Calculated properties

Calculations on NaAg₃O₂ [Ibam, no. 72] with DFT-r2SCAN yield a mean on site force constant (Na) of 73 N/m, a mean on site force constant (Ag) of 126 N/m and a mean on site force constant (O) of 162 N/m. Calculations on Ca2P2S6 [P21/c] with DFT-r2SCAN yield a mean electron effective mass of 1.70 electron masses. Calculations on Pb₃SeTe₂ [I4/mmm, no. 139] with PET-OMAD-S (machine-learned potential) (remark: without LO-TO splitting) yield a highest zone-center phonon frequency of 112 cm⁻¹. Calculations on BiNbReO₆ [R3, no. 146] with DFT-HSE06 yield a volume of 14.0 Å³ per atom. With DFT-HSE06, we obtain for K₂AgCaBr₅ [Cmc2₁, no. 36] a calculated band gap of 4.08 eV. With HSE12s, we obtain for La₃O₂S [P3̄m1, no. 164] (using the La₃N₂S cell parameters) a calculated band gap of 0.00 eV. Calculations on Hf2TiPd4Sb4 [I-42m] with DFT-r2SCAN yield a field gradient Vzz (Hf) of -3.14 ×10²¹ V/m², a field gradient's asymmetry (Hf) of 0.00, a quadrupole coupling size (Hf) of 256 MHz, a highest NQR line (Hf) of 54.8 MHz, a field gradient Vzz (Ti) of -0.86 ×10²¹ V/m² and a field gradient's asymmetry (Ti) of 0.00. Calculations on ordered In₀.₅Ga₀.₅BN₂ [I4̄2m, no. 121] (at a pressure of 3 GPa) with DFT-r2SCAN yield a lowest optical phonon at the zone centre (negative if imaginary) of 212.2 cm⁻¹, a mean lattice thermal conductivity at 300 K of 33.43 W/(m K), a lattice thermal conductivity across the c axis at 300 K of 33.11 W/(m K), a lattice thermal conductivity along the c axis at 300 K of 34.08 W/(m K) and a mean lattice thermal conductivity at 300 K with a single isotope of each element of 33.95 W/(m K). Calculations on Sr₂CaGa₂ [R3̄m, no. 166] with DFT-r2SCAN yield a wavelength (dip in reflectance) of 480 nm and a reflectance (dip in reflectance) of 46 %. Calculations on a N(Se) center in rock-salt PbSe [Fm3̄m, no. 225] (in the growth limit that most favours this defect) with r2SCAN+rVV10 with HSE06 band edges yield a formation energy with Fermi level in mid gap of 2.82 eV. Calculations on a neutral P-on-Ga antisite (next to 2 As and 2 P) in Ga4PAs3 [Amm2] (32-atom cell) with DFT-r2SCAN yield a calculated widest gap near the Fermi level of 0.204 eV and a calculated gap between filled and empty levels of 0.204 eV. In experiments on Ga4PAs3 (alloy, F-43m), the band gap is 1.72 eV (film, photoluminescence). Calculations on ordered GeTeS₀.₂₅Se₀.₇₅ [Cm, no. 8] with rVV10 (remark: without LO-TO splitting) yield a highest zone-center phonon frequency of 285 cm⁻¹. With DFT-r2SCAN, we obtain for MgGa [C2/m, no. 12] a volume of 18.8 Å³ per atom. Measurements on MgGa (I41/a) find a volume of 19.16 Å³/atom (diffraction). With DFT-r2SCAN, we obtain for Ba₂Nb₅O₉ [P4/mmm, no. 123] (for T = 300 K) a frequency below which heat is carried (50%) of 90 cm-1 and a frequency below which heat is carried (90%) of 328 cm-1. With r2SCAN+D4, we obtain for C₁₁H₁₇NSe₃ [P1, no. 1] (remark: doubtful: the cell isn't fully relaxed) a mean electron effective mass of 3.98 electron masses. Calculations on LaMnCoP₂ [I4̄m2, no. 119] with DFT-r2SCAN (remark: metallic, and in good metals electrons carry most of the heat) yield a bulk over shear modulus of 1.76, a longitudinal sound speed of 5.05 km/s, a transverse sound speed of 2.87 km/s, a mean sound speed of 3.19 km/s, a Debye temperature of 370 K and a minimum lattice thermal conductivity of 0.91 W/(m K). Calculations on Ti₅GeSb₂ [I4/mcm, no. 140] with DFT-r2SCAN yield a colour CIELAB (L*) of 72, a colour CIELAB (a*) of 2, a colour CIELAB (b*) of -1 and a colour CIELAB (C*) of 2. With SOGGA, we obtain for CuAlSe2 [P42/m] (+1.5% biaxial strain in the (001) plane) a lowest optical phonon at the zone centre (negative if imaginary) of 40.88 cm⁻¹. Calculations on glassy C:H (33 at.% H, ρ = 2.518 g/cm³) with r2SCAN+rVV10 (remark: a learned potential made the glass) yield a Young's modulus of 403.302 GPa, a mean coordination of 3.631, a mean bond length of 1.502 Å, a formation energy of 0.290 eV/atom and a pressure of 19.554 GPa. Calculations on the (11-1) surface of BaMoO3(SeO3) [P21/c] (ending in O over BaOSe and O, from the bulk band edges) with DFT-r2SCAN yield a surface electron affinity of 3.13 eV. With TM, we obtain for Hg₃S₂Se [C2/c, no. 15] (remark: doubtful: it includes the strain energy of another functional's geometry) a formation energy of -0.14 eV per atom. Calculations on S on O's site in epsilon-Bi2O3 [Pccn] (site 8e at 0.13 0.06 0.83) with DD-RSH-CAM (remark: further charges may be stable) yield a transition level above valence band (0/-2) of 3.83 eV and a transition level below conduction band (0/-2) of 0.12 eV. With DFT-r2SCAN, we obtain for SrLa12Sn2TcO24 [R-3] a bulk modulus of 118 GPa. With DFT-r2SCAN, we obtain for Ga₈BiAs₇ [F4̄3m, no. 216] a mean phonon frequency (Ga) of 171 cm-1, a mean phonon frequency (Bi) of 103 cm-1 and a mean phonon frequency (As) of 181 cm-1. With DFT-r2SCAN, we obtain for Li₃Sr₂TaN₄ [Pnnm, no. 58] (for T = 300 K) a lattice thermal conductivity of 2.2 W/(m K), an isotopically pure lattice thermal conductivity of 2.2 W/(m K), a lattice thermal conductivity in 100 nm grains of 1.6 W/(m K), a lattice thermal diffusivity of 0.91 mm²/s, an isochoric heat capacity of 2.37 MJ/(m³ K) and a heat capacity weighted anharmonic linewidth percent of frequency of 3.7. With DFT-r2SCAN, we obtain for AgVWO₆ [P1̄, no. 2] (elements: metals) an energy of the cheapest swap of two unlike atoms of 0.24 eV. With rVV10, we obtain for C₆H₁₅N₃O₇ [P2₁, no. 4] (at a pressure of 3 GPa) a calculated band gap of 3.55 eV. Calculations on a Mg(Sc) center in RbBaScSi₃O₉ [P2₁/c, no. 14] with r2SCAN with HSE06 band edges (remark: further charges may be stable) yield a transition level above valence band (0/-1) of 2.00 eV and a transition level below conduction band (0/-1) of 4.51 eV. Calculations on SrIrSi [P4/nmm, no. 129] with r2SCAN+rVV10 yield an elastic constant (C11) of 177 GPa, an elastic constant (C12) of 55.7 GPa, an elastic constant (C13) of 19.3 GPa, an elastic constant (C33) of 26.7 GPa, an elastic constant (C44) of 26.1 GPa and an elastic constant (C66) of 89.5 GPa. Calculations on La₂Cu₂Zn [C2/c, no. 15] with DFT-r2SCAN yield a volume of 22.0 Å³ per atom. With r2SCAN + spin-orbit coupling, we obtain for electron carriers in chalcopyrite LiGaTe₂ a Seebeck coefficient at 900 K (doping 1e+18 per cm³) of -740 μV/K, a Seebeck coefficient at 900 K (doping 1e+19 per cm³) of -542 μV/K, a Seebeck coefficient at 900 K (doping 1e+20 per cm³) of -346 μV/K and a Seebeck coefficient at 900 K (doping 1e+21 per cm³) of -163 μV/K. With DFT-r2SCAN, we obtain for LaBiO3 [P21/c] (remark: has imaginary modes; without LO-TO splitting) a highest zone-center phonon frequency of 561 cm⁻¹.